| crystal | symmetry | case | measured | functional | remark | theoretical band-gap energy [eV] |
|---|---|---|---|---|---|---|
| Co2Ni6Pt | C2/m, #12 | - | - | HSE06 hybrid DFT | - | 0.0 |
| MnCu | P4/mmm, #123 | at the lattice parameters of MnPd | - | HISS | - | 0.0 |
| NiCo4Ge2 | R-3m | +1.5% biaxial strain in the (0001) plane | - | HSE06 hybrid DFT | - | 0.0 |
| Ta2W5 | I4/mmm, #139 | - | - | HSE06 hybrid DFT | - | 0.0 |
| Cd9O2S7 | P-4m2 | start: r²SCAN | - | GW (G₀W₀@r²SCAN) | - | 1.7 |
| PbO2 | I41/amd, #141 | +3% equibiaxial strain in (100), other strain components zero | unstrained PbO2 (β, P42/mnm): optical gap 1.7 eV | optB88-vdW | - | 0.0 |
| La4CuZn | P4/mmm, #123 | - | - | HSE06 hybrid DFT | - | 0.0 |
| CsBeP | P-6m2, #187 | - | - | HSE06 hybrid DFT | - | 1.5 |
| In | Pm-3n | - | In (I4/mmm): band gap 0 eV (a metal, no gap) | mBEEF | - | 0.0 |
| PbV(OH)2F3 | P-1, #2 | - | - | r²SCAN+U+rVV10 | - | 1.8 |
| CdZnPbGeAs4 | I-4, #82 | - | - | LC-ωPBE | - | 3.9 |
| Mg3Si4O10(O2) | Cc | - | - | HSE06 hybrid DFT | - | 5.5 |
| ZnCoCm2O6 | R-3, #148 | - | - | HSE06 hybrid DFT | - | 2.7 |
| Cr4Al | I4/m, #87 | - | - | LAK | - | 0.0 |
| C17H18N2O2 | P-1, #2 | - | - | r²SCAN+rVV10 | - | 2.6 |
| BaCaLa2Te4 | P2/m, #10 | - | - | HSE06 hybrid DFT | - | 0.0 |
| AlCl3 | C2/m, #12 | - | - | revPBE | it relaxed far from the starting structure | 5.3 |
| TlGeI3 | R-3 | on the lattice of TlSnI3 | - | HSE06 hybrid DFT | - | 3.4 |
| Au3PdIn | P3m1, #156 | - | - | HSE12s | - | 0.0 |
| Ba3Ti3O6(BO3)2 | P-62m | - | - | G0W0 with spin-orbit coupling | - | 4.1 |
| BeZn2STe2 | P63mc, #186 | under biaxial strain of -1.5% in the (11-20) plane | - | HSE12s | - | 1.5 |
| NpSnCl5 | P21/m | - | - | HSE06 hybrid DFT | - | 3.0 |
| AgCdScBr6 | P-31c | - | - | HSE06 hybrid DFT | - | 3.6 |
| HgF2 | P42/mnm | - | - | r2SCAN meta-GGA | - | 1.7 |